First-principles data

Calculations on Ga2Pt2ScY (P-3m1) with r²SCAN yield an average QTAIM atomic volume of Y of 15.2 Å3, an average QTAIM atomic volume of Sc of 10.4 Å3, an average QTAIM atomic volume of Pt of 26.7 Å3 and an average QTAIM atomic volume of Ga of 16.0 Å3. As measured, IrSi on Si has a Schottky barrier for electrons of 0.93 eV (n-type Si) and a Schottky barrier for holes of 0.13 eV (p-type). With r2SCAN with HSE06 band edges, we obtain for the IrSi/Si(110) interface a Schottky barrier Φn of 0.652 eV and a Schottky barrier Φp of 0.467 eV. Calculations on YGa2Sb (P4/mmm) with r²SCAN yield a volume of 22.0 Å3/atom. Calculations on Ru4WV5 (P4/mmm) with r²SCAN yield a net magnetic moment μ of 0.24 μB/atom. Calculations on InBi2TlO6 (R3) with r²SCAN yield an energy separation ΔE to the next valence band of 0.04 eV. Calculations on Pt9VMg2 (P4/mmm) with r²SCAN yield a Pt–Pt nearest-neighbor distance of 2.72 angstrom, a closest V–Pt contact distance of 2.72 angstrom and a closest Mg–Pt contact distance of 2.75 angstrom. With r²SCAN, we obtain for SnRhAgS4 (Imma) (T = 300 K) a phonon frequency below which 50% of the heat is carried for a grain size of 100 nm of 56 1/cm and a phonon frequency below which 90% of the heat is carried for a grain size of 100 nm of 201 1/cm. With HSE12, we obtain for GaPd8 (I4/mmm) a density of states N(E) averaged over approximately EF ± 0.2 eV of 0.600 states/eV per atom. Calculations on electrons in the conduction band of Ba4OBr6 (P63mc) with r2SCAN + SOC yield a 900 K Seebeck coefficient when doped to 1e+18 carriers per cubic centimeter of -746 uV/K, a 900 K Seebeck coefficient when doped to 1e+19 carriers per cubic centimeter of -548 uV/K, a 900 K Seebeck coefficient when doped to 1e+20 carriers per cubic centimeter of -350 uV/K and a 900 K Seebeck coefficient when doped to 1e+21 carriers per cubic centimeter of -157 uV/K. Calculations on SnAu3Pd12 (P4/mmm) with r²SCAN yield a Pd 4d PDOS at EF (states/eV/Pd atom) of 1.06, an Au 5d PDOS at EF (states/eV/Au atom) of 0.17, a Sn 5s PDOS at EF (states/eV/Sn atom) of 0.12 and a Sn 5p PDOS at EF (states/eV/Sn atom) of 0.25. With r²SCAN, we obtain for potassium metaplumbate (K2PbO3) (Cmc21) an energy separation ΔE to the next valence band of 0.02 eV. Calculations on GaNi2Ti2 (Immm) with r²SCAN yield an imaginary part of the interband dielectric function at 0.5 eV of 54, an imaginary part of the interband dielectric function at 0.75 eV of 52, an imaginary part of the interband dielectric function at 1 eV of 36, an imaginary part of the interband dielectric function at 1.25 eV of 26, an imaginary part of the interband dielectric function at 1.5 eV of 25 and an imaginary part of the interband dielectric function at 2 eV of 22. Calculations on AgAsF6 (Fm-3m) with r²SCAN yield an average Ag Bader charge of 0.92 e, an average As Bader charge of 3.26 e and an average F Bader charge of -0.70 e. In experiments on VO(SO4) (P4/n), the density is 3.36 g/cm³ (α, powder, X-ray density). Calculations on α-vanadium oxysulfate with r2SCAN+U+rVV10 yield a G-modulus of 57.2 GPa, a Young's modulus (Y) of 131 GPa, a ν of 0.15, a ρ of 3.52 g/cc, an incompressibility K of 52.7 GPa and a Ranganathan–Ostoja-Starzewski anisotropy index of 1.9. Calculations on Sb3O7F (Cmmm) with HSE06 yield a theoretical band-gap energy of 1.10 eV. Calculations on Cu3Pt2Pd3 (Immm) with r²SCAN yield an absorptive part ε2 of the interband dielectric function averaged from 800 to 2500 nm of 52. With HSE06 + SOC, we obtain for p-type carriers in grumiplucite (HgBi2S4) a peak thermoelectric power factor per relaxation time at 300 K for a thermopower magnitude of 100 μV/K or more of 4.4 ×10¹⁰ W/(m K² s). Calculations on interstitial Se in MgZn7Se8 (F-43m) with r2SCAN with HSE06 band edges yield a luminescence band width at 300 K for capture of an electron by the defect with charge +1 of 0.27 eV. Calculations on monoclinic HgCdO2(100) on top of tetragonal SnO2(110) with r2SCAN+rVV10 with HSE06 band edges yield a valence band offset of HgCdO2 with respect to SnO2 of 1.92 eV and a conduction band offset of HgCdO2 with respect to SnO2 of 0.91 eV. With r²SCAN, we obtain for Zn2Ag2Mg3P4 (P-3m1) a solar energy absorption of an opaque layer of 62 %, a T_lum (film thickness 10 nm) of 33 %, an energy width ΔE of the hyperbolic window of 0.10 eV and an absorptive part ε2 of the interband dielectric function averaged from 800 to 2500 nm of 2.1. In experiments on CuP2 (P21/c), the band gap is 1.55 eV (optical absorption edge at room temperature). With HSE06, we obtain for copper diphosphide (CuP2) (P21/c) a theoretical band-gap energy of 1.53 eV. With PBEsol, we obtain for ScAuO2 (P63/mmc) (-1% biaxial strain in the (0001) plane) an electron effective mass m* of 0.60 m0. Calculations on Hf4Ti2C3S3 (C2/c) with r²SCAN yield a closest Ti–C contact distance of 2.20 angstrom, a closest Hf–C contact distance of 2.26 angstrom and a closest Ti–S contact distance of 2.60 angstrom. Calculations on C16H20Cl2NiO10 (P-1) with r2SCAN+rVV10 yield an E_VBM − E_VBM(opposite spin) of 0.00 eV and an energy separation between the spin-up and spin-down conduction band minima of 0.15 eV. With optB86b-vdW, we obtain for AgLiZnTe2 (P3m1) a hole conductivity effective mass (directional harmonic mean) of 0.301 m0. Calculations on the interface between a-GaLuO3 and 4H-SiC with dielectric-dependent PBE0 (remark: a learned potential made the glass) yield a theoretical band-gap energy of the gate insulator of 5.224 eV. With r²SCAN, we obtain for FeTaHf2 (P4/mmm) an imaginary part of the interband dielectric function at 3 eV of 17 and an imaginary part of the interband dielectric function at 5 eV of 12. Calculations on Rh4SrGe6 (I-42m) with r²SCAN yield a volume-normalized absorption cross section of a small nanosphere in water (400–700 nm) of 9.7 μm²/μm³ and a volume-normalized absorption cross section of a small nanosphere in water (700–1350 nm) of 3.8 μm²/μm³. With PBEsol, we obtain for molybdenum at the niobium position (Mo_Nb) in Cr3Nb3C (Fd-3m) (1 in every 12 substituted) an energy of substitution of 0.45 eV. Calculations on electrons in the conduction band of CuPrO2 (R-3m) with r2SCAN + SOC yield a largest ratio of power factor to scattering time at 300 K of 12 ×10¹⁰ W/(m K² s), a largest ratio of power factor to scattering time at 600 K of 32 ×10¹⁰ W/(m K² s) and a largest ratio of power factor to scattering time at 900 K of 55 ×10¹⁰ W/(m K² s). With r²SCAN, we obtain for In2Au3Pd (C2/m) a CIELAB lightness L* of 87, a CIELAB red-green coordinate a* of 1, a CIELAB b* of 8 and a chroma C* of 8. With r²SCAN, we obtain for tetragonal MoNd2O6 (I41/acd) a high-frequency edge of the phonon DOS of 917 1/cm, an average phonon wavenumber of 346 1/cm, a TD derived from the average phonon frequency of 664 K, a largest phonon DOS gap of 180 1/cm, a zero-point vibrational energy of 64.4 meV per atom and a specific heat cv at 298 K of 0.362 J g⁻¹ K⁻¹.